Simulation summary

DFT-r2SCAN gives stannite copper zinc tin sulphide an E_hull of 5 meV/atom, a cohesion energy of 3.61 eV per atom, a density of 4.60 g cm⁻³ and a SOC-corrected formation energy of -0.569 eV per atom. In the lab, it shows a density of 4.54 g/cm³ (kesterite, powder, measured density, not X-ray, direct density measurement). In the lab, Cu2ZnSnS4 (I-4) shows a formation enthalpy of -467.6 kJ/mol.
r²SCAN+rVV10 shifted to the HSE06 gap predicts that TlAuCl3 (space group C2/m) has a refractive index n for 589 nm light polarised at 31° to the c axis of 2.01, a n_b(589 nm) of 2.62 and a refractive index at 589 nm in a direction 34° from the a axis of 2.77.
DFT-r2SCAN gives MgHfZr2 (space group R-3m) a CIELAB lightness of 81, a CIELAB a* of -3, a b* (CIELAB color) of 1 and a chroma in the CIE L*a*b* colour space of 3.
DFT-r2SCAN predicts that CaLaCrMoO6 (space group Pc) has an inverse absorption coefficient α⁻¹ at 30.4 nm from time-dependent density functional theory of 11.9 nm, an inverse absorption coefficient α⁻¹ at 58.4 nm from time-dependent density functional theory of 7.3 nm, a TDDFT reflectance at 30.4 nm of 2.51 % and a TDDFT reflectance at 58.4 nm of 8.48 %.
r²SCAN+rVV10 gives C20H20S4Sn (space group I-4) a splitting of the top two valence bands of 0.08 eV.
DFT-r2SCAN gives Ag2CdSiTeS3 (space group Cm) (remark: signs depend on the cell's orientation) a d31 of 4.2 pC/N, a d32 of -4.8 pC/N, a d33 of -0.3 pC/N and a d35 of -0.3 pC/N.
r²SCAN+rVV10 predicts that a cubic Au (111)/tetragonal Ba2OTe (001) junction (remark: this method failed a lab check: work of separation) has a work of separation W_sep of 0.820 J m⁻².
DFT-r2SCAN predicts that LaGd3V4O16 (space group C222) has a magnetic moment of 0.3 μ_B/atom.
DFT-r2SCAN predicts that substitutional F on the N site in Si42.86N57.14 glass (at.%) (arithmetic mean over sites, Fermi level at E_V, with respect to molecular F2 and molecular N2) (remark: the same calculation in HSE06 failed its lab check in oxides; a learned potential made the glass; a lower structure may be missing) has a defect formation energy E_f in the +2 charge state of -1.54 eV, a defect formation energy E_f in the +1 charge state of -0.59 eV, a defect formation energy E_f in the 0 charge state of -0.61 eV and a defect formation energy E_f in the -1 charge state of 1.60 eV.
DFT-HSE06 predicts that C12H11N3O4 (space group P21) has a calculated E_g of 2.7 eV.
DFT-PBEsol gives CsICl6 (space group R-3) (-1.5% biaxial strain in the (0001) plane) an average electron effective mass of 1.16 m0.
DFT-r2SCAN gives Hf3Ti3GeSi2 (space group P-62m) a density of states at the Fermi level with spin-orbit coupling of 0.46 per eV per atom.
DFT-HSE06 gives TbS2 (terbium disulfide) (space group P21/c) a σ/τ (undoped, 600 K) of 0.00030 ×10¹⁸ per Ω m s and a σ/τ (undoped, 900 K) of 0.016 ×10¹⁸ per Ω m s.
r²SCAN+rVV10 gives Fm-3m SnTe(100) on P212121 ZnO2H2(101) a work of separation W_sep of 0.350 J m⁻², a minimum distance across the interface d_min of 2.30 Å and an interface dipole potential of 0.962 eV.
DFT-r2SCAN predicts that V6SiP (space group Pm-3) has a shear elastic modulus of 104 GPa, an elastic modulus (E) of 268 GPa, a ν of 0.29, a density of 6.06 g cm⁻³, an incompressibility K of 215 GPa and a universal anisotropy factor A_U of 0.01.
DFT-r2SCAN predicts that CaV2Ir2 (space group I4/mmm) has a volume of 18 A^3/atom.
r²SCAN+rVV10 predicts that K2RuBr2Cl4 (space group Fmmm) has an average electron effective mass of 4.70 m0.
DFT-r2SCAN predicts that NbMoPt14 (space group P4/mmm) has a number of electrons in occupied 4d states per Nb atom of 4.0, a barycentre of the filled part of the Nb 4d band referenced to the Fermi energy of -3.97 eV, a number of electrons in occupied 4d states per Mo atom of 5.0, a barycentre of the filled part of the Mo 4d band referenced to the Fermi energy of -3.62 eV, a number of electrons in occupied 5d states per Pt atom of 8.9 and a barycentre of the filled part of the Pt 5d band referenced to the Fermi energy of -3.59 eV.
DFT-r2SCAN gives RbH3P2O6 (space group P-1) a Rb phonon band center of 62 1/cm, a H phonon band center of 1471 1/cm, a P phonon band center of 584 1/cm and an O phonon band center of 480 1/cm.
r²SCAN+U+rVV10 predicts that NiSc2SbO6 (space group P63/m) has a calculated smallest direct gap of 0.97 eV.
DFT (LDA) gives neutral N in an interstitial position in Ca3AsP2 (space group P-62m) (36-atom supercell) (remark: doubtful: the moment doesn't fit the electron count, so bands are partly filled on this k-mesh) a calculated energy separation between the highest filled and lowest empty states of 0.000 eV.
r²SCAN+rVV10 gives B2TeO5 (space group C2/c) a bulk elastic modulus of 24 GPa.
DFT-r2SCAN predicts that Sc21Ge13Si (space group Cmme) (spin-unpolarized) has a volume of 20 A^3/atom.
r²SCAN+U predicts that MnGa2O4 (manganese gallium oxide) (space group Fd-3m) has a specific heat capacity at room temperature of 0.522 J g⁻¹ K⁻¹.
DFT-r2SCAN gives geikielite (MgTiO3) (space group R-3) a temperature coefficient of the band gap at room temperature of -0.71 meV/K, a zero-point renormalization of the band gap of -813 meV, a vibrational correction to the energy gap at room temperature including zero-point motion of -912 meV, a thermal shift of the energy gap on going from 0 to 300 K of -99 meV and an average electronic permittivity ε_el of 4.40.
DFT-r2SCAN predicts that CsTl2InBr4 (space group P2/m) (same cell size and shape as RbTl2InBr4) has a lowest ω_opt(Γ) (< 0 if imaginary) of -36.00 1/cm, an average high-frequency dielectric constant of 4.202 and a zero-frequency electronic refractive index (directional average) of 2.050.
DFT-r2SCAN predicts that Dy2Mo3Si4 (space group P21/c) has a bulk elastic modulus of 166 GPa.
DFT-r2SCAN gives SrCaFe2As2F2 (space group P4mm) (600 K) a cutoff frequency for 50% of the phonon heat transport in 100 nm grains of 72 1/cm and a cutoff frequency for 90% of the phonon heat transport in 100 nm grains of 216 1/cm.
DFT-r2SCAN predicts that Y2RhIrIn4 (space group Amm2) has a Bader partial charge averaged over Y sites of 1.69 e, a Bader partial charge averaged over Rh sites of -1.41 e, a Bader partial charge averaged over Ir sites of -1.77 e and a Bader partial charge averaged over In sites of -0.05 e.
PBEsol+D3(BJ) predicts that BeZn3Te4 (space group P-43m) has a calculated E_g of 1.9 eV.
r²SCAN+U predicts that Sr2ScMoO6 (space group P21/c) has a hole effective density of states (Nv) at room temperature of 2.4e+20 cm⁻³, a valence-band separation E_v1 − E_v2 within the VBM spin channel of 0.00 eV and an energy distance to the opposite-spin VBM of 1.73 eV.
DFT-r2SCAN predicts that Tb4Mg3Co2 (space group P2/m) has a principal component of the electric field gradient at the cobalt site of 3.33 ×10²¹ V/m², a (V_xx − V_yy)/V_zz at the Co site of 0.79, a magnitude of the Co quadrupole coupling constant of 33.9 MHz and a highest nuclear quadrupole resonance frequency of cobalt of 6.77 MHz.